Calculated properties

- In4P6N12S (Cm, #8): HSE06 hybrid DFT high-frequency relative permittivity 5.23, optical refractive index 2.29, linear birefringence 0.096, normal-incidence reflectance below the band gap 0.153, optical polarizability 43.4 Å³ per formula unit
- CdRhF6 (R-3, #148): HSE06 hybrid DFT high-frequency relative permittivity 2.73, optical refractive index 1.65, linear birefringence 0.035, normal-incidence reflectance below the band gap 0.060, optical polarizability 9.55 Å³ per formula unit
- enstatite (MgSiO3): r2SCAN meta-GGA high-frequency relative permittivity 2.73, ionic permittivity 4.19, optical refractive index 1.65, linear birefringence 0.008, normal-incidence reflectance below the band gap 0.061, optical polarizability 4.55 Å³ per formula unit [observed: electronic permittivity 2.66 (along c, 60 K, polarised infrared reflectance), refractive index 1.659 (enstatite, at 589 nm, mean index), size of the birefringence 0.01 (enstatite, at 589 nm)]
- Sr6YRh(BO3)6 (R-3): r2SCAN meta-GGA high-frequency relative permittivity 3.32, ionic permittivity 6.93, optical refractive index 1.82, linear birefringence 0.049, normal-incidence reflectance below the band gap 0.085, optical polarizability 41.0 Å³ per formula unit
- Ba2ErCl7 (P2_1/c, #14): HSE06 hybrid DFT high-frequency relative permittivity 3.11, optical refractive index 1.76, linear birefringence 0.020, normal-incidence reflectance below the band gap 0.076, optical polarizability 26.9 Å³ per formula unit
- CaNiPd3O8 (R-3m, #166): HSE06 hybrid DFT high-frequency relative permittivity 5.44, optical refractive index 2.33, linear birefringence 0.900, normal-incidence reflectance below the band gap 0.160, optical polarizability 24.8 Å³ per formula unit
- CuSi2P3 (Cc): r2SCAN meta-GGA high-frequency relative permittivity 12.7, ionic permittivity 1.38, optical refractive index 3.56, linear birefringence 0.138, normal-incidence reflectance below the band gap 0.315, optical polarizability 20.3 Å³ per formula unit
- Pd2AuF6 (C2/m, #12): HSE06 hybrid DFT high-frequency relative permittivity 3.46, optical refractive index 1.86, linear birefringence 0.382, normal-incidence reflectance below the band gap 0.090, optical polarizability 14.8 Å³ per formula unit